Simulation summary

At the r²SCAN+rVV10 level, K2AgNbS4 in Fddd shows an energy above the convex hull of 0.0 meV/atom, a cohesive energy E_c of 4.17 eV/atom and a D_calc of 3.14 g/cm^3.
According to r2SCAN, W2Tl3NaO8 in P-3m1 has an energy above the convex hull of 1 meV/atom, a cohesive energy E_c of 5.19 eV/atom, a D_calc of 7.48 g/cm^3 and a spin-orbit-corrected formation energy per atom of -1.858 eV/atom.
According to r2SCAN, Nb3LaBa3O12 in R3m has an energy above the convex hull of 49 meV/atom, a cohesive energy E_c of 6.57 eV/atom and a D_calc of 6.42 g/cm^3.
At the r²SCAN+U level, Ca2MnPaO6 in P21/c shows an energy above the convex hull of 61 meV/atom, a D_calc of 5.77 g/cm^3 and a spin-orbit-corrected formation energy per atom of -3.265 eV/atom.
At the r²SCAN+U level, NpInNa2Cl6 in R3 shows an energy above the convex hull of 46 meV/atom and a D_calc of 3.46 g/cm^3.
At the r²SCAN+U level, WAlO4 in Cmmm (remark: Two compounds that might be among its lowest competing phases, W8O21 (from the Materials Project, space group Pbam, with 116 atoms in its primitive cell) and W25O73 (from the Materials Project, space group P2/c, with 196 atoms in its primitive cell), went uncalculated, so the energy above the hull may be too low) shows an energy above the convex hull of 7 meV/atom.
According to r2SCAN, TcFr2F7 in C2/c has an energy above the convex hull of 0.0 meV/atom, a D_calc of 5.79 g/cm^3 and a spin-orbit-corrected formation energy per atom of -2.686 eV/atom.
According to r²SCAN+rVV10, La[B(OH)4](SO4)·H2O in P-1 has an energy above the convex hull of 0.0 meV/atom, a cohesive energy E_c of 4.82 eV/atom and a D_calc of 3.12 g/cm^3.
At the r²SCAN+U level, BiMoO4 in Pnc2 shows an energy above the convex hull of 75 meV/atom, a D_calc of 7.78 g/cm^3 and a spin-orbit-corrected formation energy per atom of -1.639 eV/atom.
According to r²SCAN+rVV10, Cd2Na2Se2S in C2/m has an energy above the convex hull of 51 meV/atom, a cohesive energy E_c of 2.86 eV/atom and a D_calc of 4.18 g/cm^3.
At the r²SCAN+rVV10 level, TiNbO5H in Pnma shows an energy above the convex hull of 47 meV/atom, a cohesive energy E_c of 6.24 eV/atom and a D_calc of 3.61 g/cm^3.
According to r2SCAN, Ce6Si4S17 in P-1 has an energy above the convex hull of 4 meV/atom, a cohesive energy E_c of 5.16 eV/atom and a D_calc of 3.86 g/cm^3. Experiment gives Ce6Si4S17 (P-1) a density of 3.934 g/cm³ (triclinic, X-ray density).
At the r2SCAN level, AlPdZrLi in F-43m shows an energy above the convex hull of 0.0 meV/atom, a cohesive energy E_c of 4.41 eV/atom and a D_calc of 6.04 g/cm^3.
At the r²SCAN+rVV10 level, Ag2SrGeSe4 in I222 shows an energy above the convex hull of 0.0 meV/atom, a cohesive energy E_c of 3.68 eV/atom and a D_calc of 5.72 g/cm^3.
According to r²SCAN+U, Co2TlLiF8 in Cmmm has an energy above the convex hull of 41 meV/atom, a D_calc of 5.35 g/cm^3 and a spin-orbit-corrected formation energy per atom of -2.350 eV/atom.
According to r²SCAN+rVV10, C22H25NO5S in P1 has an energy above the convex hull of 178 meV/atom, a cohesive energy E_c of 4.86 eV/atom and a D_calc of 1.40 g/cm^3.